Calculated properties

HgZn4S3Te2 (Imm2) | Stillinger-Weber (force field) | V/N 24.2 Å3/atom
cobalt gallium iridium oxide CoGa2IrO8 (Cmmm) | r2SCAN+U | V/N 9.9 Å3/atom
Tb-Au-Zn compound Tb3Au5Zn (Cmcm) | DFT-r2SCAN | V/N 20.6 Å3/atom
MoO(OH) (P2_1/m) | r2SCAN+U+rVV10 | V/N 10.4 Å3/atom
MoSi2 (Pnma) | DFT-r2SCAN | V/N 14.1 Å3/atom; vs experiment: MoSi2 (I4/mmm): volume 13.42 Å³/atom (diffraction)
Ba-Pd-Pt-Bi compound BaPdPtBi2 (P2_1/m) | r2SCAN+rVV10 | V/N 26.0 Å3/atom
Hf-Ti-Ta-Sn compound HfTiTaSn (P4mm) | DFT-HSE06 | V/N 19.4 Å3/atom
GaB4As3PSb (P1), (100)-plane biaxial strain: -2% | SevenNet-l3i5+D3(BJ) (machine-learned potential) | V/N 14.8 Å3/atom
La2Yb2Se5S (Cm) | MACE-MPA-0 (machine-learned potential) (remark: doubtful: it relaxed to a cell whose proportions differ from the given one's by over 8%) | V/N 28.4 Å3/atom
Sc2Ge2Se7 (C2/m) | MACE-MPA-0 (machine-learned potential) | V/N 28.4 Å3/atom
CuZnSi4O10 (P4/ncc) | r2SCAN+U | V/N 11.8 Å3/atom
Ca-Pd-Zn compound Ca3PdZn3 (C2/m) | DFT-r2SCAN | V/N 23.6 Å3/atom
TlCu2Br2Cl (Cmcm) | r2SCAN+rVV10 | V/N 24.9 Å3/atom
Hf4CN (I41md) | DFT-r2SCAN | V/N 15.8 Å3/atom
scandium tantalum niobium carbide ScTa2NbC4 (P2/m) | DFT-r2SCAN | V/N 11.4 Å3/atom
ScAu3Al2 (P4/mmm) | OFR2 | V/N 16.9 Å3/atom